Computed values

Formula & Symmetry & System & experiment & Theory & Remark & Result \\
\hline
HfTiSe₃Te & #156 & - & - & r²SCAN+D3(BJ) & - & lowest optical phonon at the zone centre (negative if imaginary) 25.20 cm⁻¹ \\
Mg₃Ag₇Hg₂ & #12 & - & - & r²SCAN & - & shear modulus 22 GPa; Young's modulus 62 GPa \\
M-YNbO₄ & - & substitutional Lu on the Nb site (LuNb), 1 in 4 & undoped YNbO4 (monoclinic fergusonite, C2/c): band gap 4.56 eV (powder, 300 K, diffuse reflectance) & HSE06 & - & calculated widest gap near the Fermi level 3.060 eV; calculated gap between filled and empty levels 1.858 eV; net spin moment of the cell 2 μB; largest spin moment on one atom 0.655 μB \\
NiAl2 & Cmcm & - & - & r²SCAN & - & resistivity at 300 K 13 μΩ cm \\
FeAgGa & #129 & - & - & r²SCAN & - & colour CIELAB (L*) 76; colour CIELAB (a*) 3; colour CIELAB (b*) 2; colour CIELAB (C*) 3 \\
In6Te2S & C2/m & - & - & PBEsol & - & mean distance from the In site to its first shell of neighbours 3.365 Å \\
La₂Pt₂Ge & #71 & - & - & r²SCAN & metallic, and in good metals electrons carry most of the heat & bulk over shear modulus 3.42; longitudinal sound speed 3.68 km/s; transverse sound speed 1.69 km/s; mean sound speed 1.90 km/s; Debye temperature 200 K; minimum lattice thermal conductivity 0.49 W/(m K) \\
Rb₃Ac₂InO₆ & #12 & - & - & r²SCAN+SOC & - & valence spin splitting 0.00 meV; valence spin splitting coefficient α 0.00 eV Å; conduction spin splitting 0.00 meV; conduction spin splitting coefficient α 0.00 eV Å \\